HfPd9V2 in I4/mmm
functional: r2SCAN
unsigned on-site spin magnetic moment (V, w/ SOC): 1.63 μB

Pb2SnSe3 in Immm
functional: r2SCAN+rVV10
average volume per atom: 28.3 Å³ per atom

double perovskite GdIrO6Sr2
functional: r2SCAN
average volume per atom: 14.0 Å³ per atom

LiScO2 (lithium scandate) in I41/amd, F_O defect
functional: r2SCAN with HSE06 band edges
remark: further charges may be stable
zero-phonon line for hole capture in charge state 0: 5.34 eV
structural relaxation energy after a defect of charge 0 captures a hole: 0.89 eV
mean energy of the phonons coupled to hole capture by a centre of charge 0: 68 meV
lower-bound estimate of the Huang–Rhys parameter S for hole trapping in charge state 0: 13.1
classical energy barrier for hole capture by multiphonon emission at charge 0: 5.57 eV
Eem (radiative h⁺ capture, initial charge 0): 4.45 eV

K4CuNp3O12 in I4/mmm
functional: r2SCAN
convex hull distance ΔE_hull: 50 meV per atom
crystal binding energy relative to isolated atoms: 5.30 eV atom⁻¹
volumetric mass density: 6.32 g/cm^3
formation enthalpy with spin-orbit coupling: -2.610 eV atom⁻¹

Be2F5Rb in C2, [010]–[100] shear strain: +1.5%
functional: PET-MAD-S 1.6+D3(BJ) (machine-learned potential)
strain energy per atom: 0.159 meV per atom
shear stress component: 0.285 GPa

Al2O12Si4 in P-1
functional: r2SCAN+SOC
valence-band spin splitting Δv: 0.00 meV
α (VB spin splitting): 0.00 eV Å
conduction-band spin splitting Δc: 0.00 meV
spin-splitting coefficient α for conduction electrons: 0.00 eV Å

CsRb2SbBr6 in P21/c
functional: r2SCAN+rVV10
theoretical energy gap: 3.32 eV

SrHg2O2Cl2 in P21/c, at 600 K
functional: r2SCAN
median phonon mean free path for heat conduction: 11 nm
median phonon group velocity (heat-carrying modes): 1.5 km/s
median heat-carrier lifetime: 6.8 ps

tetragonal CaO6Sr2W
functional: r2SCAN
average volume per atom: 13.9 Å³ per atom
experiment: CaO6Sr2W (P21/c): volume = 13.84 Å³/atom (293 K, diffraction)

KCrGeS3 in P21/m
functional: r2SCAN
magnetic ordering (Curie) temperature: 59 K
mean-field critical temperature: 179 K
Weiss temperature: 179 K
magnon bandwidth: 48 meV

NbRu5Sc4 in P4/mmm
functional: r2SCAN
Sc 3d electron count per atom (filled states): 1.8
occupied Sc 3d band center relative to the Fermi level: -1.86 eV
Nb 4d electron count per atom (filled states): 4.0
occupied Nb 4d band center relative to the Fermi level: -3.16 eV
Ru 4d electron count per atom (filled states): 7.5
occupied Ru 4d band center relative to the Fermi level: -1.99 eV

KMnP in P4/nmm
functional: r2SCAN
maximum local spin magnetic moment μ_spin within a sphere: 3.91 μB
experiment: ordered moment = 3.96 μB (powder, for Mn, 12 K, neutron diffraction)

PdSrZn in P63/mmc
functional: r2SCAN
unscreened free-carrier plasma energy ħω_p: 5.30 eV
minimum unscreened plasma energy over polarizations: 4.21 eV
lowest plasmon energy ħω_pl: 6.63 eV
Q_LSP (−ε′/ε″) at 633 nm: 0.58
opaque-surface solar absorptance α_sol: 39 %

a-Si0.8Zr0.2O2/4H-SiC
functional: dielectric-dependent PBE0
remark: a learned potential made the glass
theoretical insulator bandgap Eg: 8.981 eV

Nb2SSe in Pmm2, superlattice with 1/1 periodicity
functional: r2SCAN
avg. distance from Se to its 6 NNs: 2.676 angstrom

Sc2NiIrGa4 in Amm2
functional: r2SCAN
density of states at the Fermi level with spin-orbit coupling: 0.50 per eV per atom

shandite Co3InS2Sn, absolute temperature 600 K
functional: r2SCAN
frequency at 50% cumulative lattice thermal conductivity for 100 nm grains: 110 1/cm
frequency at 90% cumulative lattice thermal conductivity for 100 nm grains: 236 1/cm

Al2FeIr2PdTi2 in P-4m2, ε_biax = +1% in the (001) plane
functional: PBEsol
lowest zone-centre optic mode frequency (negative when imaginary): 97.66 1/cm

In7GaO12 in C2/c, neutral O vacancy
functional: r2SCAN
total magnetic moment change ΔM upon vacancy formation: 0.00 μB

Au2Ca2Mg in P4/mbm
functional: r2SCAN
stiffness coefficient c11: 70.1 GPa
stiffness coefficient c12: 43.0 GPa
stiffness coefficient c13: 44.7 GPa
stiffness coefficient c33: 69.7 GPa
stiffness coefficient c44: 29.0 GPa
stiffness coefficient c66: 26.6 GPa

Ni3Si2Zr in P6/mmm
functional: r2SCAN
real relative permittivity (n² − k²) at 633 nm: 2.0
optical dielectric constant (imaginary part, 633 nm): 15

PaSe6Tl3V2 in C2/m
functional: r2SCAN+rVV10
formation enthalpy: -1.01 eV atom⁻¹

Mg30O32TiV in P4/mmm
functional: r2SCAN+U
theoretical energy gap: 1.55 eV